compound & symmetry & case & expt. & theory & result \\
\hline
PtTa & P4/nmm, No. 129 & (110) surface, 11.8 Å slab & - & HSE06 & near-Fermi-level density of states (DOS, window half-width ≈ 0.2 eV) 0.465 states/eV per atom \\
GaLuY2O & P4/mmm, No. 123 & external pressure of 15 GPa & - & PBEsol+SOC & near-Fermi-level density of states (DOS, window half-width ≈ 0.2 eV) 0.447 states/eV per atom \\
CuAg3Se2 & R32, No. 155 & -1.5% (11-20) biaxial strain, out-of-plane dimension fixed & - & BEEF-vdW & near-Fermi-level density of states (DOS, window half-width ≈ 0.2 eV) 0.061 states/eV per atom; total energy per atom referenced to zero strain 3.937 meV per atom; average in-plane stress (σxx + σyy)/2 (tensile > 0) -1.874 GPa \\
VCuTe2 & P21/m & - & - & r2SCAN & near-Fermi-level density of states (DOS, window half-width ≈ 0.2 eV) 0.238 states/eV per atom; degree of spin polarisation around EF 88.99 %; maximum local spin moment 2.148 μ_B \\
Al7Ag & Fmmm, No. 69 & - & - & PBEsol & near-Fermi-level density of states (DOS, window half-width ≈ 0.2 eV) 0.354 states/eV per atom \\
2H-NbS2 & - & +2% uniaxial strain parallel to [11-20] & - & HSE06+D3(BJ) & near-Fermi-level density of states (DOS, window half-width ≈ 0.2 eV) 0.717 states/eV per atom; total energy per atom referenced to zero strain 4.278 meV per atom; uniaxial stress (tension positive) 3.447 GPa \\
InCu2Y2 & P4/mbm, No. 127 & +2.4% uniaxial strain parallel to [110] & - & r2SCAN & near-Fermi-level density of states (DOS, window half-width ≈ 0.2 eV) 0.733 states/eV per atom; uniaxial stress (tension positive) 1.865 GPa \\
Li & Im-3m, No. 229 & -1.2% uniaxial strain parallel to [001] & unstrained Li (Im-3m): plasma energy 6.4 eV (by fitting optical data), plasma energy 6.4 eV (Drude fit to optical data) & r2SCAN & near-Fermi-level density of states (DOS, window half-width ≈ 0.2 eV) 0.438 states/eV per atom; mean magnitude of the group velocity on the Fermi surface 9.303 10⁵ m/s; unscreened plasma energy averaged over polarisation directions 6.959 eV; ωp (basal plane) 6.951 eV; c-axis unscreened plasma energy 6.973 eV; ρ0λ averaged over transport directions 9.669 10⁻¹⁶ Ω m² \\